Simulation summary

Crystal & Space group & Case & expt. & Method & Volume [Å³/atom] \\
\hline
hcp ruthenium metal & P6_3/mmc & at 4.5 GPa & Ru (P63/mmc) at ambient pressure: volume 13.57 Å³/atom (diffraction) & SCAN & 13.2 \\
hexagonal Al2GdNi3 & P6/mmm & - & - & r²SCAN & 14.8 \\
monoclinic AsCrSi & C2/m & - & - & r²SCAN & 14.2 \\
cubic BeS4Zn3 & P-43m & - & - & GGA-PBEsol & 17.9 \\
stibnite (antimony sulfide) & - & - & volume 24.30 Å³/atom (diffraction) & GGA-PBE & 26.6 \\
rutile germania & - & at 3 GPa & GeO2 (P42/mnm) at ambient pressure: volume 9.21 Å³/atom (diffraction) & PET-MAD-S 1.6 (machine-learned potential) & 9.2 \\
cubic Ru4ScTi3 & Im-3m & - & - & GGA-PBEsol & 14.5 \\
alpha-titanium & - & under biaxial strain of -1.2% in the (0001) plane & unstrained Ti (P63/mmc): volume 17.64 Å³/atom (diffraction) & r²SCAN & 17.1 \\
cubic AlMoTaW & F-43m & - & - & r²SCAN & 16.0 \\
tetragonal BiMnNa & P4/nmm & under biaxial strain of +0.75% in the (110) plane & - & r²SCAN & 26.5 \\
half-Heusler GaLiSi & - & - & volume 18.83 Å³/atom (diffraction) & r²SCAN & 16.8 \\
shandite Ni3S2Sn2 & - & - & volume 16.25 Å³/atom (diffraction) & r²SCAN & 16.3 \\